First-principles data

## ilmenite sodium niobate
PBEsol results
shear modulus: 40 GPa
Young's modulus: 103 GPa

## Ag2NOF7 in P1, #1
r²SCAN+rVV10 results
shear modulus: 12 GPa
Young's modulus: 33 GPa

## BaMgSbF in P4/nmm, #129
r²SCAN+rVV10 results
shear modulus: 26.8 GPa
Young's modulus: 66.9 GPa
Poisson ratio: 0.25
density: 4.90 g/cm³
hydrostatic bulk modulus: 43.1 GPa
universal anisotropy index: 0.81

## Mg6FeO8 in Fm-3m, #225
r²SCAN+U results
shear modulus: 112 GPa
Young's modulus: 270 GPa
Poisson ratio: 0.21
density: 3.76 g/cm³
hydrostatic bulk modulus: 153 GPa
universal anisotropy index: 0.09

## MnGaB in Cmmm
r²SCAN results
shear modulus: 92.4 GPa
Young's modulus: 222 GPa
Poisson ratio: 0.20
density: 6.43 g/cm³
hydrostatic bulk modulus: 122 GPa
universal anisotropy index: 0.28

## Mn5Al in Cmmm, #65
r²SCAN results
shear modulus: 64 GPa
Young's modulus: 149 GPa

## KLaAu2Sb2 in P-3m1, #164
r²SCAN results
shear modulus: 23 GPa
Young's modulus: 58 GPa

## Ti4SnSiC2 in P-6m2, #187
r²SCAN results
shear modulus: 112 GPa
Young's modulus: 273 GPa
Poisson ratio: 0.21
density: 5.42 g/cm³
hydrostatic bulk modulus: 159 GPa
universal anisotropy index: 0.02

## La3CrS6 in Pnnm
r²SCAN results
shear modulus: 39.2 GPa
Young's modulus: 101 GPa
Poisson ratio: 0.28
density: 4.84 g/cm³
hydrostatic bulk modulus: 77.5 GPa
universal anisotropy index: 0.27

## Pt15HfSe16 in Fmm2, #42
r²SCAN results
shear modulus: 19 GPa
Young's modulus: 55 GPa

## Ni5Cr(PO4)6 in R3, #146
r²SCAN+U results
shear modulus: 50.7 GPa
Young's modulus: 132 GPa
Poisson ratio: 0.30
density: 3.62 g/cm³
hydrostatic bulk modulus: 110 GPa
universal anisotropy index: 0.07

## paraelectric tin thiohypodiphosphate
r²SCAN results
shear modulus: 12.4 GPa
Young's modulus: 30.7 GPa
Poisson ratio: 0.24
density: 3.39 g/cm³
hydrostatic bulk modulus: 18.3 GPa
universal anisotropy index: 2.3
lab value: Sn2P2S6 (Pc): density 3.54 g/cm³ (298 K)

## NiGaCr4Se8 in F-43m
r²SCAN results
shear modulus: 37.9 GPa
Young's modulus: 97.6 GPa
Poisson ratio: 0.29
density: 5.63 g/cm³
hydrostatic bulk modulus: 76.5 GPa
universal anisotropy index: 0.02

## BaPt2P in I41/amd, #141
r²SCAN+rVV10 results
shear modulus: 23.3 GPa
Young's modulus: 64.6 GPa
Poisson ratio: 0.39
density: 8.97 g/cm³
hydrostatic bulk modulus: 93.4 GPa
universal anisotropy index: 4.5

## Sc4CoNi2Zn in R-3m, #166
r²SCAN results
shear modulus: 53.5 GPa
Young's modulus: 136 GPa
Poisson ratio: 0.27
density: 5.35 g/cm³
hydrostatic bulk modulus: 99.2 GPa
universal anisotropy index: 0.03

## BaAgInF6 in P312, #149
r²SCAN results
shear modulus: 11.4 GPa
Young's modulus: 31.8 GPa
Poisson ratio: 0.39
density: 4.73 g/cm³
hydrostatic bulk modulus: 47.5 GPa
universal anisotropy index: 2.6

## Hg2CdS3 in Cc, #9
r²SCAN results
shear modulus: 15 GPa
Young's modulus: 42 GPa

## MgB3O3(OH)5·5H2O in P-1
r²SCAN+rVV10 results
shear modulus: 21 GPa
Young's modulus: 54 GPa

## Zr2MoPt in P4/mmm, #123
r²SCAN results
shear modulus: 51.4 GPa
Young's modulus: 140 GPa
Poisson ratio: 0.36
density: 10.6 g/cm³
hydrostatic bulk modulus: 170 GPa
universal anisotropy index: 0.57

## Y2Ni4ZnAs3 in P-4m2, #115
r²SCAN results
shear modulus: 55.3 GPa
Young's modulus: 146 GPa
Poisson ratio: 0.32
density: 7.51 g/cm³
hydrostatic bulk modulus: 136 GPa
universal anisotropy index: 0.45

## LaGaAl in P-6m2, #187
r²SCAN results
shear modulus: 54.4 GPa
Young's modulus: 129 GPa
Poisson ratio: 0.19
density: 5.28 g/cm³
hydrostatic bulk modulus: 67.3 GPa
universal anisotropy index: 0.16

## LiHoS2 in R-3m, #166
r²SCAN results
shear modulus: 32.4 GPa
Young's modulus: 80.7 GPa
Poisson ratio: 0.24
density: 4.87 g/cm³
hydrostatic bulk modulus: 51.2 GPa
universal anisotropy index: 0.83

## RbCu2Se2 in I4/mmm, #139
r²SCAN+rVV10 results
shear modulus: 20 GPa
Young's modulus: 52 GPa

## Li3ScO3 in R-3, #148
r²SCAN+rVV10 results
shear modulus: 79 GPa
Young's modulus: 193 GPa

## LaNb2O6 in C2/m, #12
r²SCAN results
shear modulus: 61.0 GPa
Young's modulus: 159 GPa
Poisson ratio: 0.30
density: 5.45 g/cm³
hydrostatic bulk modulus: 125 GPa
universal anisotropy index: 2.1

## FeCo3Ni4 in I4/mmm, #139
r²SCAN results
shear modulus: 98 GPa
Young's modulus: 255 GPa

## orthorhombic-I HfO2 in Pbca
r²SCAN results
shear modulus: 124 GPa
Young's modulus: 317 GPa
Poisson ratio: 0.28
density: 10.5 g/cm³
hydrostatic bulk modulus: 239 GPa
universal anisotropy index: 0.11
lab value: bulk modulus 220 GPa (at room temperature, by x-ray diffraction under pressure); HfO2 (P21/c): shear modulus 109.2 GPa (powder, sonic resonance at room temperature); HfO2 (monoclinic, P21/c): Young's modulus 240 GPa (298 K); HfO2 (phase not stated): Poisson's ratio 0.25 (bulk value), density 10.108 g/cm³ (X-ray diffraction)

## Zn3Ga2O6 in R3m
r²SCAN results
shear modulus: 51 GPa
Young's modulus: 139 GPa

## half-Heusler LaPtBi in F-43m
r²SCAN+rVV10 results
shear modulus: 36.8 GPa
Young's modulus: 97.1 GPa
Poisson ratio: 0.32
density: 11 g/cm³
hydrostatic bulk modulus: 89.2 GPa
universal anisotropy index: 0.34

## IrCuAl2 in Fm-3m, #225
r²SCAN+rVV10 results
shear modulus: 60 GPa
Young's modulus: 163 GPa

## Pt5SnSi in P4/mmm, #123
r²SCAN results
shear modulus: 78 GPa
Young's modulus: 209 GPa

## Sc2Ni9Sn in P4/mmm
r²SCAN results
shear modulus: 80.9 GPa
Young's modulus: 209 GPa
Poisson ratio: 0.29
density: 8.19 g/cm³
hydrostatic bulk modulus: 170 GPa
universal anisotropy index: 0.52